Simulation summary

CaNi2As2 (space group I4/mmm, No. 139)
functional: r2SCAN
energy above the ground-state hull: 0.0 meV atom⁻¹
E_coh: 4.15 eV/atom
density of states at the Fermi level: 0.46 per eV per atom
bare linear specific-heat coefficient γ_b: 5.45 mJ/(mol K²)
density: 6.25 g/cm3
experimental value: Sommerfeld coefficient 9.3 mJ/(mol K²) (from 2 to 10 K, from the heat capacity, on a single crystal)

V2WPt8 (space group C2/m, No. 12)
functional: r2SCAN
energy above the ground-state hull: 42 meV atom⁻¹
E_coh: 6.14 eV/atom
density of states at the Fermi level: 0.68 per eV per atom
bare linear specific-heat coefficient γ_b: 17.6 mJ/(mol K²)
density: 18.67 g/cm3
DFT+SOC formation energy: -0.416 eV/atom

ScNbSb (space group I4/mmm, No. 139)
functional: r2SCAN
energy above the ground-state hull: 34 meV atom⁻¹
E_coh: 5.05 eV/atom
density of states at the Fermi level: 0.59 per eV per atom
bare linear specific-heat coefficient γ_b: 4.20 mJ/(mol K²)
density: 6.78 g/cm3
DFT+SOC formation energy: -0.712 eV/atom

Sr2MgPt3Sn4 (space group P-4m2, No. 115)
functional: r2SCAN
energy above the ground-state hull: 56 meV atom⁻¹
E_coh: 4.31 eV/atom
density of states at the Fermi level: 0.44 per eV per atom
bare linear specific-heat coefficient γ_b: 10.4 mJ/(mol K²)
density: 8.79 g/cm3
DFT+SOC formation energy: -0.753 eV/atom

Pd6CuIn5 (space group Immm)
functional: r2SCAN
energy above the ground-state hull: 24 meV atom⁻¹
E_coh: 3.88 eV/atom
density of states at the Fermi level: 0.36 per eV per atom
bare linear specific-heat coefficient γ_b: 10.2 mJ/(mol K²)
density: 10.55 g/cm3

Ta2Nb5W5 (space group C2/m, No. 12)
functional: r2SCAN
energy above the ground-state hull: 33 meV atom⁻¹
E_coh: 7.36 eV/atom
density of states at the Fermi level: 0.81 per eV per atom
bare linear specific-heat coefficient γ_b: 23.0 mJ/(mol K²)
density: 14.2 g/cm3
DFT+SOC formation energy: -0.028 eV/atom

Ta2Ni9Zn (space group P4/mmm, No. 123)
functional: r2SCAN
energy above the ground-state hull: 8 meV atom⁻¹
E_coh: 5.22 eV/atom
density of states at the Fermi level: 0.10 per eV per atom
bare linear specific-heat coefficient γ_b: 3.0 mJ/(mol K²)
density: 11.34 g/cm3
DFT+SOC formation energy: -0.289 eV/atom

Hf2TiIr2In3 (space group Amm2)
functional: r2SCAN
energy above the ground-state hull: 14 meV atom⁻¹
E_coh: 5.51 eV/atom
density of states at the Fermi level: 0.27 per eV per atom
bare linear specific-heat coefficient γ_b: 5.12 mJ/(mol K²)
density: 12.36 g/cm3
DFT+SOC formation energy: -0.654 eV/atom

Ni2Se3 (space group P-31c, No. 163)
functional: r2SCAN
energy above the ground-state hull: 34 meV atom⁻¹
E_coh: 3.70 eV/atom
density of states at the Fermi level: 0.43 per eV per atom
bare linear specific-heat coefficient γ_b: 5.05 mJ/(mol K²)
density: 6.69 g/cm3

Zr6CuP2 (space group P-62m, No. 189)
functional: r2SCAN
energy above the ground-state hull: 67 meV atom⁻¹
E_coh: 5.77 eV/atom
density of states at the Fermi level: 0.90 per eV per atom
bare linear specific-heat coefficient γ_b: 18.99 mJ/(mol K²)
density: 6.56 g/cm3

LaRuZnGa2 (space group P4/mmm, No. 123)
functional: r2SCAN
energy above the ground-state hull: 86 meV atom⁻¹
E_coh: 3.95 eV/atom
density of states at the Fermi level: 0.53 per eV per atom
bare linear specific-heat coefficient γ_b: 6.20 mJ/(mol K²)
density: 6.97 g/cm3

La2Rh2Zn (space group P4/mbm)
functional: r2SCAN
energy above the ground-state hull: 113 meV atom⁻¹
E_coh: 4.68 eV/atom
density of states at the Fermi level: 0.63 per eV per atom
bare linear specific-heat coefficient γ_b: 7.45 mJ/(mol K²)
density: 8.23 g/cm3

Sc3CuSe (space group C2/m, No. 12)
functional: r2SCAN
energy above the ground-state hull: 82 meV atom⁻¹
E_coh: 4.48 eV/atom
density of states at the Fermi level: 0.50 per eV per atom
bare linear specific-heat coefficient γ_b: 5.90 mJ/(mol K²)
density: 4.64 g/cm3

Y4Mg3In (space group R-3m, No. 166)
functional: r2SCAN
energy above the ground-state hull: 0.0 meV atom⁻¹
E_coh: 3.27 eV/atom
density of states at the Fermi level: 0.92 per eV per atom
bare linear specific-heat coefficient γ_b: 17.28 mJ/(mol K²)
density: 4.14 g/cm3

SrAg2BiF8 (space group P-1)
functional: r2SCAN
energy above the ground-state hull: 37 meV atom⁻¹
E_coh: 3.84 eV/atom
density of states at the Fermi level: 0.52 per eV per atom
bare linear specific-heat coefficient γ_b: 14.8 mJ/(mol K²)
density: 6.10 g/cm3
DFT+SOC formation energy: -2.381 eV/atom

Ta2Nb5Pd (space group I4/mmm, No. 139)
functional: r2SCAN
energy above the ground-state hull: 49 meV atom⁻¹
E_coh: 6.59 eV/atom
density of states at the Fermi level: 0.95 per eV per atom
bare linear specific-heat coefficient γ_b: 17.92 mJ/(mol K²)
density: 11.07 g/cm3
DFT+SOC formation energy: -0.067 eV/atom

Y2ZnIn2 (space group Amm2)
functional: r2SCAN
energy above the ground-state hull: 58 meV atom⁻¹
E_coh: 3.45 eV/atom
density of states at the Fermi level: 0.62 per eV per atom
bare linear specific-heat coefficient γ_b: 7.25 mJ/(mol K²)
density: 6.53 g/cm3

ScAu2Zn2Ga2 (space group R-3m, No. 166)
functional: r2SCAN
energy above the ground-state hull: 26 meV atom⁻¹
E_coh: 3.21 eV/atom
density of states at the Fermi level: 0.28 per eV per atom
bare linear specific-heat coefficient γ_b: 4.62 mJ/(mol K²)
density: 9.71 g/cm3
DFT+SOC formation energy: -0.447 eV/atom

Ca2Au2InAl3 (space group Cm, No. 8)
functional: r2SCAN
energy above the ground-state hull: 33 meV atom⁻¹
E_coh: 3.64 eV/atom
density of states at the Fermi level: 0.29 per eV per atom
bare linear specific-heat coefficient γ_b: 5.52 mJ/(mol K²)
density: 6.67 g/cm3
DFT+SOC formation energy: -0.643 eV/atom

HfZrCSb (space group P63mc, No. 186)
functional: r2SCAN
energy above the ground-state hull: 81 meV atom⁻¹
E_coh: 6.42 eV/atom
density of states at the Fermi level: 0.46 per eV per atom
bare linear specific-heat coefficient γ_b: 4.32 mJ/(mol K²)
density: 9.47 g/cm3
DFT+SOC formation energy: -0.869 eV/atom

ScPdIn (space group P-62m, No. 189)
functional: r2SCAN
energy above the ground-state hull: 0.0 meV atom⁻¹
E_coh: 4.32 eV/atom
density of states at the Fermi level: 0.71 per eV per atom
bare linear specific-heat coefficient γ_b: 5.01 mJ/(mol K²)
density: 7.61 g/cm3

LiSr2AlSi2 (space group Ibam, No. 72)
functional: r2SCAN
energy above the ground-state hull: 0.0 meV atom⁻¹
E_coh: 3.51 eV/atom
density of states at the Fermi level: 0.04 per eV per atom
bare linear specific-heat coefficient γ_b: 0.66 mJ/(mol K²)
density: 3.08 g/cm3

Ca2Au4Al3Sn (space group P-4m2)
functional: r2SCAN
energy above the ground-state hull: 49 meV atom⁻¹
E_coh: 3.82 eV/atom
density of states at the Fermi level: 0.38 per eV per atom
bare linear specific-heat coefficient γ_b: 8.9 mJ/(mol K²)
density: 8.45 g/cm3
DFT+SOC formation energy: -0.661 eV/atom

Cs2CdU3O12 (space group R-3m)
functional: r2SCAN
energy above the ground-state hull: 111 meV atom⁻¹
E_coh: 5.57 eV/atom
density of states at the Fermi level: 0.47 per eV per atom
bare linear specific-heat coefficient γ_b: 19.8 mJ/(mol K²)
density: 6.21 g/cm3
DFT+SOC formation energy: -2.704 eV/atom

LaPdP (space group P63/mmc, No. 194)
functional: r2SCAN
energy above the ground-state hull: 0.0 meV atom⁻¹
E_coh: 5.25 eV/atom
density of states at the Fermi level: 0.16 per eV per atom
bare linear specific-heat coefficient γ_b: 1.14 mJ/(mol K²)
density: 7.23 g/cm3

Sr2MgIr3Ga4 (space group P-4m2, No. 115)
functional: r2SCAN
energy above the ground-state hull: 82 meV atom⁻¹
E_coh: 4.34 eV/atom
density of states at the Fermi level: 0.52 per eV per atom
bare linear specific-heat coefficient γ_b: 12.2 mJ/(mol K²)
density: 8.86 g/cm3
DFT+SOC formation energy: -0.525 eV/atom

Ca8Pt2Ga (space group C2/m, No. 12)
functional: r2SCAN
energy above the ground-state hull: 77 meV atom⁻¹
E_coh: 3.32 eV/atom
density of states at the Fermi level: 0.61 per eV per atom
bare linear specific-heat coefficient γ_b: 15.8 mJ/(mol K²)
density: 3.91 g/cm3
DFT+SOC formation energy: -0.495 eV/atom

Zr3Co2Rh (space group P4/mmm, No. 123)
functional: r2SCAN
energy above the ground-state hull: 17 meV atom⁻¹
E_coh: 5.81 eV/atom
density of states at the Fermi level: 0.62 per eV per atom
bare linear specific-heat coefficient γ_b: 8.76 mJ/(mol K²)
density: 8.08 g/cm3

Hf4Ni2Al5 (space group P2/m, No. 10)
functional: r2SCAN
energy above the ground-state hull: 136 meV atom⁻¹
E_coh: 5.25 eV/atom
density of states at the Fermi level: 0.40 per eV per atom
bare linear specific-heat coefficient γ_b: 10.4 mJ/(mol K²)
density: 8.44 g/cm3
DFT+SOC formation energy: -0.464 eV/atom

Ta5VW2 (space group I4/mmm, No. 139)
functional: r2SCAN
energy above the ground-state hull: 62 meV atom⁻¹
E_coh: 7.58 eV/atom
density of states at the Fermi level: 0.97 per eV per atom
bare linear specific-heat coefficient γ_b: 18.32 mJ/(mol K²)
density: 16.16 g/cm3
DFT+SOC formation energy: -0.032 eV/atom

WCr4Ga (space group F-43m, No. 216)
functional: r2SCAN
energy above the ground-state hull: 292 meV atom⁻¹
E_coh: 3.89 eV/atom
density of states at the Fermi level: 0.54 per eV per atom
bare linear specific-heat coefficient γ_b: 7.62 mJ/(mol K²)
density: 10.12 g/cm3
DFT+SOC formation energy: 0.246 eV/atom

Zr5Co4 (space group C2/m, No. 12)
functional: r2SCAN
energy above the ground-state hull: 153 meV atom⁻¹
E_coh: 5.39 eV/atom
density of states at the Fermi level: 1.02 per eV per atom
bare linear specific-heat coefficient γ_b: 21.69 mJ/(mol K²)
density: 7.48 g/cm3